First-principles data

crystal & symmetry & functional & remark & result & experimental value \\
\hline
olivine-type calcium thiosilicate & - & r2SCAN & - & lattice thermal conductivity κ$_a$ at 300 K from r2SCAN BTE calculations 2.63 W m-1 K-1; κ$_{ph}$(300 K) parallel to b from the Peierls–Boltzmann equation at the r²SCAN level 3.80 W m-1 K-1; c-axis lattice thermal conductivity at 300 K from the Boltzmann transport equation with r2SCAN 5.12 W m-1 K-1; cutoff MFP giving half of the total lattice thermal conductivity at 300 K by the BTE with the r2SCAN meta-GGA 38.8 nm; lattice contribution to the thermal conductivity at 300 K (directional average, single isotope per element, r2SCAN + BTE) 3.93 W m-1 K-1; four-phonon (4ph) share of scattering among the phonons responsible for heat transport at 300 K from the Peierls–Boltzmann equation in r2SCAN 7.7 % & - \\
BaZrTeO$_6$ & #163 & r2SCAN & - & lattice thermal conductivity κ$_a$ at 300 K from r2SCAN BTE calculations 4.51 W m-1 K-1; κ$_{ph}$(300 K) parallel to b from the Peierls–Boltzmann equation at the r²SCAN level 4.51 W m-1 K-1; c-axis lattice thermal conductivity at 300 K from the Boltzmann transport equation with r2SCAN 2.78 W m-1 K-1; cutoff MFP giving half of the total lattice thermal conductivity at 300 K by the BTE with the r2SCAN meta-GGA 18.1 nm; lattice contribution to the thermal conductivity at 300 K (directional average, single isotope per element, r2SCAN + BTE) 3.97 W m-1 K-1; four-phonon (4ph) share of scattering among the phonons responsible for heat transport at 300 K from the Peierls–Boltzmann equation in r2SCAN 7.5 % & - \\
BeCdSn$_2$As$_4$ & #82 & r2SCAN & - & lattice thermal conductivity κ$_a$ at 300 K from r2SCAN BTE calculations 12.91 W m-1 K-1; κ$_{ph}$(300 K) parallel to b from the Peierls–Boltzmann equation at the r²SCAN level 12.91 W m-1 K-1; c-axis lattice thermal conductivity at 300 K from the Boltzmann transport equation with r2SCAN 11.03 W m-1 K-1; cutoff MFP giving half of the total lattice thermal conductivity at 300 K by the BTE with the r2SCAN meta-GGA 193.1 nm; lattice contribution to the thermal conductivity at 300 K (directional average, single isotope per element, r2SCAN + BTE) 12.77 W m-1 K-1; four-phonon (4ph) share of scattering among the phonons responsible for heat transport at 300 K from the Peierls–Boltzmann equation in r2SCAN 13.2 % & - \\
YZr$_2$Co$_2$NiSb$_3$ & #156 & r2SCAN & - & lattice thermal conductivity κ$_a$ at 300 K from r2SCAN BTE calculations 10.89 W m-1 K-1; κ$_{ph}$(300 K) parallel to b from the Peierls–Boltzmann equation at the r²SCAN level 10.89 W m-1 K-1; c-axis lattice thermal conductivity at 300 K from the Boltzmann transport equation with r2SCAN 8.38 W m-1 K-1; cutoff MFP giving half of the total lattice thermal conductivity at 300 K by the BTE with the r2SCAN meta-GGA 37.5 nm; lattice contribution to the thermal conductivity at 300 K (directional average, single isotope per element, r2SCAN + BTE) 10.27 W m-1 K-1; four-phonon (4ph) share of scattering among the phonons responsible for heat transport at 300 K from the Peierls–Boltzmann equation in r2SCAN 4.6 % & - \\
calcium zirconium phosphate (CaZr$_4$(PO$_4$)$_6$) & #148 & r2SCAN & - & lattice thermal conductivity κ$_a$ at 300 K from r2SCAN BTE calculations 1.40 W m-1 K-1; κ$_{ph}$(300 K) parallel to b from the Peierls–Boltzmann equation at the r²SCAN level 1.40 W m-1 K-1; c-axis lattice thermal conductivity at 300 K from the Boltzmann transport equation with r2SCAN 1.08 W m-1 K-1; cutoff MFP giving half of the total lattice thermal conductivity at 300 K by the BTE with the r2SCAN meta-GGA 3.1 nm; lattice contribution to the thermal conductivity at 300 K (directional average, single isotope per element, r2SCAN + BTE) 1.29 W m-1 K-1; four-phonon (4ph) share of scattering among the phonons responsible for heat transport at 300 K from the Peierls–Boltzmann equation in r2SCAN 31.0 % & - \\
2H-stannic sulfide & - & r2SCAN+rVV10 & - & lattice thermal conductivity κ$_a$ at 300 K from r2SCAN BTE calculations 16.14 W m-1 K-1; κ$_{ph}$(300 K) parallel to b from the Peierls–Boltzmann equation at the r²SCAN level 16.14 W m-1 K-1; c-axis lattice thermal conductivity at 300 K from the Boltzmann transport equation with r2SCAN 2.32 W m-1 K-1; cutoff MFP giving half of the total lattice thermal conductivity at 300 K by the BTE with the r2SCAN meta-GGA 65.0 nm; lattice contribution to the thermal conductivity at 300 K (directional average, single isotope per element, r2SCAN + BTE) 11.75 W m-1 K-1; four-phonon (4ph) share of scattering among the phonons responsible for heat transport at 300 K from the Peierls–Boltzmann equation in r2SCAN 3.9 % & SnS2 (P-3m1): thermal conductivity 3.45 W/(m K) (nanostructure, 16 nm, in the basal plane, 295 K, microfabricated thermoelectric measurement platform) \\
TlAc$_3$O$_6$ & #36 & r2SCAN & - & lattice thermal conductivity κ$_a$ at 300 K from r2SCAN BTE calculations 2.45 W m-1 K-1; κ$_{ph}$(300 K) parallel to b from the Peierls–Boltzmann equation at the r²SCAN level 2.41 W m-1 K-1; c-axis lattice thermal conductivity at 300 K from the Boltzmann transport equation with r2SCAN 3.70 W m-1 K-1; cutoff MFP giving half of the total lattice thermal conductivity at 300 K by the BTE with the r2SCAN meta-GGA 54.5 nm; lattice contribution to the thermal conductivity at 300 K (directional average, single isotope per element, r2SCAN + BTE) 2.86 W m-1 K-1; four-phonon (4ph) share of scattering among the phonons responsible for heat transport at 300 K from the Peierls–Boltzmann equation in r2SCAN 6.7 % & - \\
Sr3SiO & Pnma & r2SCAN & - & lattice thermal conductivity κ$_a$ at 300 K from r2SCAN BTE calculations 2.59 W m-1 K-1; κ$_{ph}$(300 K) parallel to b from the Peierls–Boltzmann equation at the r²SCAN level 2.75 W m-1 K-1; c-axis lattice thermal conductivity at 300 K from the Boltzmann transport equation with r2SCAN 2.67 W m-1 K-1; cutoff MFP giving half of the total lattice thermal conductivity at 300 K by the BTE with the r2SCAN meta-GGA 7.8 nm; lattice contribution to the thermal conductivity at 300 K (directional average, single isotope per element, r2SCAN + BTE) 2.69 W m-1 K-1; four-phonon (4ph) share of scattering among the phonons responsible for heat transport at 300 K from the Peierls–Boltzmann equation in r2SCAN 13.0 % & - \\
Gd$_3$BiO$_3$ & #12 & r2SCAN & without scattering by spins & lattice thermal conductivity κ$_a$ at 300 K from r2SCAN BTE calculations 2.20 W m-1 K-1; κ$_{ph}$(300 K) parallel to b from the Peierls–Boltzmann equation at the r²SCAN level 3.54 W m-1 K-1; c-axis lattice thermal conductivity at 300 K from the Boltzmann transport equation with r2SCAN 1.91 W m-1 K-1; lattice contribution to the thermal conductivity at 300 K (directional average, single isotope per element, r2SCAN + BTE) 2.50 W m-1 K-1; lattice thermal conductivity along the most conductive direction at 300 K (BTE, r2SCAN) 3.54 W m-1 K-1 & - \\
stannite Cu$_2$CdSiTe$_4$ & #121 & r2SCAN+rVV10 & - & lattice thermal conductivity κ$_a$ at 300 K from r2SCAN BTE calculations 5.37 W m-1 K-1; κ$_{ph}$(300 K) parallel to b from the Peierls–Boltzmann equation at the r²SCAN level 5.37 W m-1 K-1; c-axis lattice thermal conductivity at 300 K from the Boltzmann transport equation with r2SCAN 4.18 W m-1 K-1; cutoff MFP giving half of the total lattice thermal conductivity at 300 K by the BTE with the r2SCAN meta-GGA 111.8 nm; lattice contribution to the thermal conductivity at 300 K (directional average, single isotope per element, r2SCAN + BTE) 5.04 W m-1 K-1; four-phonon (4ph) share of scattering among the phonons responsible for heat transport at 300 K from the Peierls–Boltzmann equation in r2SCAN 18.0 % & - \\
BaLa2ZnO5 & I4/mcm & r2SCAN & - & lattice thermal conductivity κ$_a$ at 300 K from r2SCAN BTE calculations 2.38 W m-1 K-1; κ$_{ph}$(300 K) parallel to b from the Peierls–Boltzmann equation at the r²SCAN level 2.38 W m-1 K-1; c-axis lattice thermal conductivity at 300 K from the Boltzmann transport equation with r2SCAN 2.79 W m-1 K-1; cutoff MFP giving half of the total lattice thermal conductivity at 300 K by the BTE with the r2SCAN meta-GGA 15.5 nm; lattice contribution to the thermal conductivity at 300 K (directional average, single isotope per element, r2SCAN + BTE) 2.52 W m-1 K-1; four-phonon (4ph) share of scattering among the phonons responsible for heat transport at 300 K from the Peierls–Boltzmann equation in r2SCAN 10.7 % & - \\
olivine-type dicalcium germanate & - & r2SCAN & - & lattice thermal conductivity κ$_a$ at 300 K from r2SCAN BTE calculations 5.13 W m-1 K-1; κ$_{ph}$(300 K) parallel to b from the Peierls–Boltzmann equation at the r²SCAN level 7.95 W m-1 K-1; c-axis lattice thermal conductivity at 300 K from the Boltzmann transport equation with r2SCAN 8.07 W m-1 K-1; cutoff MFP giving half of the total lattice thermal conductivity at 300 K by the BTE with the r2SCAN meta-GGA 48.3 nm; lattice contribution to the thermal conductivity at 300 K (directional average, single isotope per element, r2SCAN + BTE) 7.18 W m-1 K-1; four-phonon (4ph) share of scattering among the phonons responsible for heat transport at 300 K from the Peierls–Boltzmann equation in r2SCAN 3.2 % & Ca2GeO4 (cunyite, Pnma): thermal conductivity 0.03 W/(cm K) (298 K, Cr4+-doped laser crystal) \\
alpha-aluminum(III) oxide & #167 & r2SCAN & - & lattice thermal conductivity κ$_a$ at 300 K from r2SCAN BTE calculations 34.70 W m-1 K-1; κ$_{ph}$(300 K) parallel to b from the Peierls–Boltzmann equation at the r²SCAN level 34.70 W m-1 K-1; c-axis lattice thermal conductivity at 300 K from the Boltzmann transport equation with r2SCAN 38.24 W m-1 K-1; cutoff MFP giving half of the total lattice thermal conductivity at 300 K by the BTE with the r2SCAN meta-GGA 49.8 nm; lattice contribution to the thermal conductivity at 300 K (directional average, single isotope per element, r2SCAN + BTE) 35.94 W m-1 K-1; four-phonon (4ph) share of scattering among the phonons responsible for heat transport at 300 K from the Peierls–Boltzmann equation in r2SCAN 3.1 % & thermal conductivity 0.3 W/(cm K) (corundum, in the basal plane, 298 K), thermal conductivity 40 W/(m K) (sapphire, single crystal, along c, 298 K) \\
ordered SrSe$_{0.25}$S$_{0.75}$ & #12 & r2SCAN & - & lattice thermal conductivity κ$_a$ at 300 K from r2SCAN BTE calculations 6.60 W m-1 K-1; κ$_{ph}$(300 K) parallel to b from the Peierls–Boltzmann equation at the r²SCAN level 7.14 W m-1 K-1; c-axis lattice thermal conductivity at 300 K from the Boltzmann transport equation with r2SCAN 5.84 W m-1 K-1; cutoff MFP giving half of the total lattice thermal conductivity at 300 K by the BTE with the r2SCAN meta-GGA 45.5 nm; lattice contribution to the thermal conductivity at 300 K (directional average, single isotope per element, r2SCAN + BTE) 6.59 W m-1 K-1; four-phonon (4ph) share of scattering among the phonons responsible for heat transport at 300 K from the Peierls–Boltzmann equation in r2SCAN 7.2 % & - \\
Cu$_2$CdGeTe$_2$Se$_2$ & #42 & r2SCAN+rVV10 & without scattering by electrons & lattice thermal conductivity κ$_a$ at 300 K from r2SCAN BTE calculations 3.99 W m-1 K-1; κ$_{ph}$(300 K) parallel to b from the Peierls–Boltzmann equation at the r²SCAN level 3.77 W m-1 K-1; c-axis lattice thermal conductivity at 300 K from the Boltzmann transport equation with r2SCAN 3.07 W m-1 K-1; lattice contribution to the thermal conductivity at 300 K (directional average, single isotope per element, r2SCAN + BTE) 3.65 W m-1 K-1; lattice thermal conductivity along the most conductive direction at 300 K (BTE, r2SCAN) 3.99 W m-1 K-1 & - \\
Al4C2SeS & I-4 & r2SCAN & - & lattice thermal conductivity κ$_a$ at 300 K from r2SCAN BTE calculations 32.61 W m-1 K-1; κ$_{ph}$(300 K) parallel to b from the Peierls–Boltzmann equation at the r²SCAN level 32.61 W m-1 K-1; c-axis lattice thermal conductivity at 300 K from the Boltzmann transport equation with r2SCAN 34.96 W m-1 K-1; cutoff MFP giving half of the total lattice thermal conductivity at 300 K by the BTE with the r2SCAN meta-GGA 160.4 nm; lattice contribution to the thermal conductivity at 300 K (directional average, single isotope per element, r2SCAN + BTE) 35.89 W m-1 K-1; four-phonon (4ph) share of scattering among the phonons responsible for heat transport at 300 K from the Peierls–Boltzmann equation in r2SCAN 3.6 % & - \\
LiBeAs & #129 & r2SCAN & - & lattice thermal conductivity κ$_a$ at 300 K from r2SCAN BTE calculations 9.97 W m-1 K-1; κ$_{ph}$(300 K) parallel to b from the Peierls–Boltzmann equation at the r²SCAN level 9.97 W m-1 K-1; c-axis lattice thermal conductivity at 300 K from the Boltzmann transport equation with r2SCAN 4.60 W m-1 K-1; cutoff MFP giving half of the total lattice thermal conductivity at 300 K by the BTE with the r2SCAN meta-GGA 17.5 nm; lattice contribution to the thermal conductivity at 300 K (directional average, single isotope per element, r2SCAN + BTE) 8.20 W m-1 K-1; r2SCAN four-phonon scattering fraction for heat-carrying modes at 300 K 9.6 % & - \\
ordered ZnTe$_{0.25}$Se$_{0.75}$ & #215 & r2SCAN+rVV10 & - & lattice thermal conductivity κ$_a$ at 300 K from r2SCAN BTE calculations 13.91 W m-1 K-1; κ$_{ph}$(300 K) parallel to b from the Peierls–Boltzmann equation at the r²SCAN level 13.91 W m-1 K-1; c-axis lattice thermal conductivity at 300 K from the Boltzmann transport equation with r2SCAN 13.91 W m-1 K-1; cutoff MFP giving half of the total lattice thermal conductivity at 300 K by the BTE with the r2SCAN meta-GGA 171.1 nm; lattice contribution to the thermal conductivity at 300 K (directional average, single isotope per element, r2SCAN + BTE) 14.47 W m-1 K-1; four-phonon (4ph) share of scattering among the phonons responsible for heat transport at 300 K from the Peierls–Boltzmann equation in r2SCAN 17.0 % & - \\
ordered Mg$_{0.75}$Hg$_{0.25}$Se & #215 & r2SCAN+rVV10 & - & lattice thermal conductivity κ$_a$ at 300 K from r2SCAN BTE calculations 3.09 W m-1 K-1; κ$_{ph}$(300 K) parallel to b from the Peierls–Boltzmann equation at the r²SCAN level 3.09 W m-1 K-1; c-axis lattice thermal conductivity at 300 K from the Boltzmann transport equation with r2SCAN 3.09 W m-1 K-1; cutoff MFP giving half of the total lattice thermal conductivity at 300 K by the BTE with the r2SCAN meta-GGA 18.3 nm; lattice contribution to the thermal conductivity at 300 K (directional average, single isotope per element, r2SCAN + BTE) 3.18 W m-1 K-1; four-phonon (4ph) share of scattering among the phonons responsible for heat transport at 300 K from the Peierls–Boltzmann equation in r2SCAN 26.0 % & - \\
beryllium monoxide (BeO) & #136 & r2SCAN & - & lattice thermal conductivity κ$_a$ at 300 K from r2SCAN BTE calculations 159.73 W m-1 K-1; κ$_{ph}$(300 K) parallel to b from the Peierls–Boltzmann equation at the r²SCAN level 159.73 W m-1 K-1; c-axis lattice thermal conductivity at 300 K from the Boltzmann transport equation with r2SCAN 299.85 W m-1 K-1; cutoff MFP giving half of the total lattice thermal conductivity at 300 K by the BTE with the r2SCAN meta-GGA 106.7 nm; lattice contribution to the thermal conductivity at 300 K (directional average, single isotope per element, r2SCAN + BTE) 208.12 W m-1 K-1; four-phonon (4ph) share of scattering among the phonons responsible for heat transport at 300 K from the Peierls–Boltzmann equation in r2SCAN 4.2 % & BeO (P63mc): thermal conductivity 370 W/(m K) (300 K); BeO (bromellite, P63mc): thermal conductivity 370 W/(m K) (in the basal plane) \\
CsHoZnTe$_3$ & #63 & r2SCAN & - & lattice thermal conductivity κ$_a$ at 300 K from r2SCAN BTE calculations 1.50 W m-1 K-1; κ$_{ph}$(300 K) parallel to b from the Peierls–Boltzmann equation at the r²SCAN level 0.35 W m-1 K-1; c-axis lattice thermal conductivity at 300 K from the Boltzmann transport equation with r2SCAN 0.85 W m-1 K-1; cutoff MFP giving half of the total lattice thermal conductivity at 300 K by the BTE with the r2SCAN meta-GGA 12.2 nm; lattice contribution to the thermal conductivity at 300 K (directional average, single isotope per element, r2SCAN + BTE) 0.91 W m-1 K-1; four-phonon (4ph) share of scattering among the phonons responsible for heat transport at 300 K from the Peierls–Boltzmann equation in r2SCAN 14.3 % & - \\
Cu$_2$HgGeTeS$_3$ & #8 & r2SCAN & - & lattice thermal conductivity κ$_a$ at 300 K from r2SCAN BTE calculations 1.45 W m-1 K-1; κ$_{ph}$(300 K) parallel to b from the Peierls–Boltzmann equation at the r²SCAN level 1.43 W m-1 K-1; c-axis lattice thermal conductivity at 300 K from the Boltzmann transport equation with r2SCAN 1.24 W m-1 K-1; cutoff MFP giving half of the total lattice thermal conductivity at 300 K by the BTE with the r2SCAN meta-GGA 52.6 nm; lattice contribution to the thermal conductivity at 300 K (directional average, single isotope per element, r2SCAN + BTE) 1.33 W m-1 K-1; four-phonon (4ph) share of scattering among the phonons responsible for heat transport at 300 K from the Peierls–Boltzmann equation in r2SCAN 25.2 % & - \\
indium(II) sulfide (InS) & #58 & r2SCAN & - & lattice thermal conductivity κ$_a$ at 300 K from r2SCAN BTE calculations 3.08 W m-1 K-1; κ$_{ph}$(300 K) parallel to b from the Peierls–Boltzmann equation at the r²SCAN level 6.49 W m-1 K-1; c-axis lattice thermal conductivity at 300 K from the Boltzmann transport equation with r2SCAN 8.80 W m-1 K-1; cutoff MFP giving half of the total lattice thermal conductivity at 300 K by the BTE with the r2SCAN meta-GGA 91.8 nm; lattice contribution to the thermal conductivity at 300 K (directional average, single isotope per element, r2SCAN + BTE) 6.14 W m-1 K-1; four-phonon (4ph) share of scattering among the phonons responsible for heat transport at 300 K from the Peierls–Boltzmann equation in r2SCAN 6.3 % & - \\
Na2UTeO7 & Ama2 & r2SCAN & - & lattice thermal conductivity κ$_a$ at 300 K from r2SCAN BTE calculations 1.79 W m-1 K-1; κ$_{ph}$(300 K) parallel to b from the Peierls–Boltzmann equation at the r²SCAN level 1.55 W m-1 K-1; c-axis lattice thermal conductivity at 300 K from the Boltzmann transport equation with r2SCAN 1.04 W m-1 K-1; cutoff MFP giving half of the total lattice thermal conductivity at 300 K by the BTE with the r2SCAN meta-GGA 13.2 nm; lattice contribution to the thermal conductivity at 300 K (directional average, single isotope per element, r2SCAN + BTE) 1.46 W m-1 K-1; four-phonon (4ph) share of scattering among the phonons responsible for heat transport at 300 K from the Peierls–Boltzmann equation in r2SCAN 20.8 % & - \\
erbium oxyorthosilicate (Er$_2$SiO$_5$) & #14 & r2SCAN & - & lattice thermal conductivity κ$_a$ at 300 K from r2SCAN BTE calculations 2.13 W m-1 K-1; κ$_{ph}$(300 K) parallel to b from the Peierls–Boltzmann equation at the r²SCAN level 3.03 W m-1 K-1; c-axis lattice thermal conductivity at 300 K from the Boltzmann transport equation with r2SCAN 3.20 W m-1 K-1; cutoff MFP giving half of the total lattice thermal conductivity at 300 K by the BTE with the r2SCAN meta-GGA 19.8 nm; lattice contribution to the thermal conductivity at 300 K (directional average, single isotope per element, r2SCAN + BTE) 2.72 W m-1 K-1; four-phonon (4ph) share of scattering among the phonons responsible for heat transport at 300 K from the Peierls–Boltzmann equation in r2SCAN 10.5 % & Er2SiO5 (C2/c): thermal conductivity 1.3 W/(m K) (polycrystal, 295 K, hot disk), thermal conductivity 2.7 W/(m K) (polycrystal, 295 K, approximate measured value quoted from Tian 2016) \\
Al2BiAs & I-42d & r2SCAN+rVV10 & - & lattice thermal conductivity κ$_a$ at 300 K from r2SCAN BTE calculations 20.43 W m-1 K-1; κ$_{ph}$(300 K) parallel to b from the Peierls–Boltzmann equation at the r²SCAN level 20.43 W m-1 K-1; c-axis lattice thermal conductivity at 300 K from the Boltzmann transport equation with r2SCAN 17.21 W m-1 K-1; cutoff MFP giving half of the total lattice thermal conductivity at 300 K by the BTE with the r2SCAN meta-GGA 354.4 nm; lattice contribution to the thermal conductivity at 300 K (directional average, single isotope per element, r2SCAN + BTE) 19.36 W m-1 K-1; four-phonon (4ph) share of scattering among the phonons responsible for heat transport at 300 K from the Peierls–Boltzmann equation in r2SCAN 10.4 % & - \\